Calculated properties

* RbNi3O6 (space group P63/mcm): r2SCAN+rVV10 highest magnetic moment on any atom 0.78 μB, magnetisation μ_0M 0.00 T
* cubic K2NaAgF6 (space group No. 225): hybrid DFT (HSE06) highest magnetic moment on any atom 1.03 μB, magnetisation μ_0M 0.00 T, min(E_non-FM) − E_FM -3 meV per magnetic atom
* Mn2O3(OH) (space group Pm): r2SCAN+U highest magnetic moment on any atom 3.26 μB, magnetisation μ_0M 0.00 T, min(E_non-FM) − E_FM -18.8 meV per magnetic atom
* CrNpS3 (space group Pnma): DFT (r2SCAN) highest magnetic moment on any atom 3.71 μB, magnetisation μ_0M 0.00 T
* orthorhombic perovskite copper selenite: r2SCAN+rVV10 highest magnetic moment on any atom 0.67 μB, magnetisation μ_0M 0.20 T, min(E_non-FM) − E_FM 4 meV per magnetic atom [measured: saturation moment per atom 0.16 μB (powder, SQUID magnetometry in 1 T); CuSeO3 (monoclinic, P21/c): ordered moment 0.73 μB (for Cu, 1.5 K, neutron diffraction)]
* monoclinic La2MnVO6 (space group No. 12): r2SCAN+rVV10 highest magnetic moment on any atom 3.91 μB, magnetisation μ_0M 0.00 T, min(E_non-FM) − E_FM -1 meV per magnetic atom
* monoclinic NbCo2B (space group No. 14): DFT (r2SCAN) highest magnetic moment on any atom 1.28 μB, magnetisation μ_0M 0.00 T, absolute DOS spin polarization at E_F 0.0 %, min(E_non-FM) − E_FM -27 meV per magnetic atom
* cubic Fe3PtN (space group No. 221): DFT (r2SCAN) highest magnetic moment on any atom 2.66 μB, magnetisation μ_0M 1.79 T, absolute DOS spin polarization at E_F 71 %, min(E_non-FM) − E_FM 94 meV per magnetic atom [measured: saturation moment per atom 1.55 μB]